DFT results

PET-OMAD-S (machine-learned potential) predicts that layered LiCoO2 (R-3m) has a lowest zone-centre optic mode frequency (negative when imaginary) of 245.7 cm⁻¹, an average linear thermal expansion coefficient at room temperature of 12.67 ×10⁻⁶ K⁻¹, a linear thermal expansivity normal to the c-axis at room temperature of 9.525 ×10⁻⁶ K⁻¹, a c-axis coefficient of thermal expansion (CTE) at room temperature of 18.95 ×10⁻⁶ K⁻¹, a thermodynamic Grüneisen parameter γth at room temperature of 1.500 and a heat capacity at room temperature under constant pressure of 73.48 J/(mol K). Experiment gives it a linear thermal expansion coefficient of 13 10⁻⁶/K (polycrystal, 95% dense, 323 to 673 K, dilatometry) and a heat capacity of 71.56 J/(mol K) (298.15 K, adiabatic calorimetry).
PET-OMAD-S (machine-learned potential) gives LiI (P63mc) a lowest zone-centre optic mode frequency (negative when imaginary) of 26.39 cm⁻¹, an average linear thermal expansion coefficient at room temperature of 39.54 ×10⁻⁶ K⁻¹, a linear thermal expansivity normal to the c-axis at room temperature of 41.12 ×10⁻⁶ K⁻¹, a c-axis coefficient of thermal expansion (CTE) at room temperature of 36.38 ×10⁻⁶ K⁻¹, a thermodynamic Grüneisen parameter γth at room temperature of 1.424 and a heat capacity at room temperature under constant pressure of 48.80 J/(mol K). In experiments on LiI (Fm-3m), the linear thermal expansion coefficient is 59 10⁻⁶/K (295 K, compiled room-temperature measurements), the linear thermal expansion coefficient is 59 10⁻⁶/K and the linear thermal expansion coefficient is 58 10⁻⁶/K (273 K). In experiments on LiI (fcc), the heat capacity is 51 J/(mol K) (298 K). In experiments on LiI (rock salt, Fm-3m), the Grüneisen parameter is 2.26 (single crystal, 295 K, thermodynamic).
PET-OMAD-S (machine-learned potential) predicts that Cu2Sb (P4/nmm) has a lowest zone-centre optic mode frequency (negative when imaginary) of 75.14 cm⁻¹, an average linear thermal expansion coefficient at room temperature of 21.18 ×10⁻⁶ K⁻¹, a thermodynamic Grüneisen parameter γth at room temperature of 2.428, a heat capacity at room temperature under constant pressure of 75.75 J/(mol K) and an entropy at 298.15 K of 120.36 J/(mol K). Experimentally, it has a heat capacity of 76.8 J/(mol K) (290 to 373 K, mean over 17-100 C) and a standard entropy of 30.4 cal/(mol K).
GGA-PBEsol predicts that ZrNi2Sn (Fm-3m) has a lowest zone-centre optic mode frequency (negative when imaginary) of 105.9 cm⁻¹, an average linear thermal expansion coefficient at room temperature of 13.75 ×10⁻⁶ K⁻¹, a thermodynamic Grüneisen parameter γth at room temperature of 2.544, a heat capacity at room temperature under constant pressure of 100.44 J/(mol K) and an entropy at 298.15 K of 154.40 J/(mol K).
GGA-PBEsol predicts that rhombohedral thallium lutetium sulfide (TlLuS2) (R-3m) has a lowest zone-centre optic mode frequency (negative when imaginary) of 43.35 cm⁻¹, an average linear thermal expansion coefficient at room temperature of 16.89 ×10⁻⁶ K⁻¹, a linear thermal expansivity normal to the c-axis at room temperature of 11.90 ×10⁻⁶ K⁻¹, a c-axis coefficient of thermal expansion (CTE) at room temperature of 26.86 ×10⁻⁶ K⁻¹, a thermodynamic Grüneisen parameter γth at room temperature of 1.659 and a heat capacity at room temperature under constant pressure of 96.96 J/(mol K).
PET-OMAD-S (machine-learned potential) predicts that tetragonal iridium dioxide (IrO2) (P42/mnm) (at 12 GPa) has a lowest zone-centre optic mode frequency (negative when imaginary) of 132.0 cm⁻¹, an average linear thermal expansion coefficient at room temperature of 1.555 ×10⁻⁶ K⁻¹, a thermodynamic Grüneisen parameter γth at room temperature of 0.565, a heat capacity at room temperature under constant pressure of 50.16 J/(mol K) and an entropy at 298.15 K of 48.24 J/(mol K). In the lab, IrO2 (P42/mnm) at ambient pressure shows a linear thermal expansion coefficient of 1.7 10⁻⁶/K (along c, 300 K) and a heat capacity of 57.32 J/(mol K) (298 K). In the lab, IrO2 (tetragonal, P42/mnm) at ambient pressure shows a standard entropy of 51 J/(mol K) (298 K).
GGA-PBEsol predicts that 2H-AgInO2 (P63/mmc) has a lowest zone-centre optic mode frequency (negative when imaginary) of 28.87 cm⁻¹, an average linear thermal expansion coefficient at room temperature of 6.381 ×10⁻⁶ K⁻¹, a linear thermal expansivity normal to the c-axis at room temperature of 8.220 ×10⁻⁶ K⁻¹, a c-axis coefficient of thermal expansion (CTE) at room temperature of 2.702 ×10⁻⁶ K⁻¹, a thermodynamic Grüneisen parameter γth at room temperature of 0.968 and a heat capacity at room temperature under constant pressure of 83.00 J/(mol K).
GGA-PBEsol predicts that orthorhombic indium(I) iodide (InI) (Cmcm) (at 2 GPa) has a lowest zone-centre optic mode frequency (negative when imaginary) of 27.18 cm⁻¹, an average linear thermal expansion coefficient at room temperature of 25.20 ×10⁻⁶ K⁻¹, a thermodynamic Grüneisen parameter γth at room temperature of 1.905, a heat capacity at room temperature under constant pressure of 51.54 J/(mol K) and an entropy at 298.15 K of 109.64 J/(mol K). Experiment gives InI (Cmcm) at ambient pressure a linear thermal expansion coefficient of 21 10⁻⁶/K (along b, 295 K, room-temperature value quoted from Sidorov et al.), a heat capacity of 12.394 cal/(mol K) (298 K) and a standard entropy of 131.5 J/(mol K) (298 K).